- KP(HO2)2 (I-42d, 32 atoms per cell, powder X-ray diffraction): cell volume V (measured) 388 Å³
- C8H8OS2 (P-1, 38 atoms per cell, 123 K, diffraction): cell volume V (measured) 401 Å³
- Cs2NaLuCl6 (Fm-3m, 40 atoms per cell, X-ray powder diffraction): cell volume V (measured) 1210 Å³
- MgAl2O4 (face-centred cubic, Fd-3m, Z = 8): cell volume V (measured) 528 Å³
- Ba2ZnOsO6 (double perovskite, Fm-3m, 40 atoms per cell): cell volume V (measured) 531 Å³
- C16H14N4NiO6S4 (P-1, 45 atoms per cell, 173 K, diffraction): cell volume V (measured) 512 Å³
- ZrSiO4 (zircon, I41/amd, 24 atoms per cell, 298 K, X-ray diffraction): cell volume V (measured) 261 Å³
- NaMnIO6 (P312, 9 atoms per cell, X-ray powder diffraction): cell volume V (measured) 110 Å³
- AuSn (NiAs type (B8), P63/mmc, 4 atoms per cell): cell volume V (measured) 91 Å³
- C10H7S (P21/c, 72 atoms per cell, 93 K, diffraction): cell volume V (measured) 728 Å³
- C5H9AlNO6 (C2, Z = 4, 210 K, diffraction): cell volume V (measured) 743 Å³
- FeSi (B20, P213, Z = 4, 298 K): cell volume V (measured) 90 Å³
- MoH14C4S4N2 (P-1, 50 atoms per cell, 293 K, diffraction): cell volume V (measured) 598 Å³
- Li6Eu5Sn9 (Cmcm, Z = 4, 293 K, diffraction): cell volume V (measured) 2100 Å³
- GaAg (Pm-3m, Z = 1, diffraction): cell volume V (measured) 32 Å³
- C3H4ON2 (P21/c, 40 atoms per cell, 100 K, diffraction): cell volume V (measured) 328 Å³
- H2S (P42, Z = 16, diffraction): cell volume V (measured) 744 Å³
- GdBO3 (R32, hexagonal axes, 90 atoms per cell, diffraction): cell volume V (measured) 1020 Å³
- PH17C6IN (P212121, 104 atoms per cell, 223 K, diffraction): cell volume V (measured) 1100 Å³
- Re3Se7Br7 (P31c, Z = 4, diffraction): cell volume V (measured) 1850 Å³
- Mn3V2Si3O12 (Ia-3d, 160 atoms per cell, diffraction): cell volume V (measured) 1660 Å³
- VAgP2S6 (P2/c, Z = 2, diffraction): cell volume V (measured) 410 Å³
- Se (P3121, 3 atoms per cell, diffraction): cell volume V (measured) 82 Å³
- InBO3 (calcite type, R-3c, hexagonal axes, 30 atoms per cell): cell volume V (measured) 311 Å³
- Mn2O3 (cubic, Ia-3, 80 atoms per cell, X-ray diffraction): cell volume V (measured) 836 Å³
- YNi2B2C (I4/mmm, Z = 2, polycrystal, X-ray diffraction): cell volume V (measured) 131 Å³
- La5In3Br (P63/mcm, 18 atoms per cell, 293 K, diffraction): cell volume V (measured) 571 Å³
- CrSb (hexagonal, P63/mmc, 4 atoms per cell, X-ray diffraction): cell volume V (measured) 82 Å³
- BaMn2P2 (I4/mmm, 10 atoms per cell, diffraction): cell volume V (measured) 213 Å³
- ErNiAl (ZrNiAl type, P-62m, Z = 3): cell volume V (measured) 160 Å³
- HgI2 (P42/nmc, Z = 2): cell volume V (measured) 238 Å³
- Rb2PdC2 (P-3m1, 5 atoms per cell, 4 K, neutron powder diffraction): cell volume V (measured) 130 Å³